First-principles data

compound, symmetry, case, theory, remark, result, experimental value
Co3OF5, "P21, monoclinic", -, r2SCAN+U, -, electron effective mass 46.00 m₀, -
Sr2Au5Si3, Ibam, -, r2SCAN, -, real part of the dielectric function at 633 nm -7.8; ε″(633 nm) 16, -
ordered NaMo3Se1.5S1.5, "P21/m, monoclinic", -, r2SCAN+rVV10, -, heat of formation -0.79 eV per atom, -
trirutile MgTa2O6, -, uniaxial strain ∥ [110]: -1.5%, BLYP, -, theoretical Eg^dir 3.079 eV, unstrained MgTa2O6 (P42/mnm): band gap 4.28 eV (absorption edge in optical transmission)
La2TeO6, "P321, trigonal", -, r2SCAN, -, average partial charge on lanthanum by Bader partitioning 2.23 e; average partial charge on tellurium by Bader partitioning 3.42 e; average partial charge on oxygen by Bader partitioning -1.32 e, -
ScZrFe4, "F-43m, cubic", "j: 1.0, double counting: fixed, bands: r2scan, kelvin: 600", r2SCAN+DMFT at 600 K with J = 1 eV and a fixed double counting, -, "spectral weight on magnetic ions normalised to the total at the poorer edge of the DMFT energy gap, assigned 0 if there is no gap or a broad band sets it 0.00 %", -
DyCd2, "P6/mmm, hexagonal", -, r2SCAN, -, bulk modulus 62 GPa, -
Sc3Ni4Sn2, "P-3m1, trigonal", -, r2SCAN, "metallic, and in good metals electrons carry most of the heat", bulk-to-shear modulus ratio 2.56; longitudinal sound velocity 5.02 km s⁻¹; S-wave velocity VS 2.54 km s⁻¹; average sound velocity 2.85 km s⁻¹; characteristic Debye temperature Θ 339 K; minimum lattice thermal conductivity 0.90 W/mK, -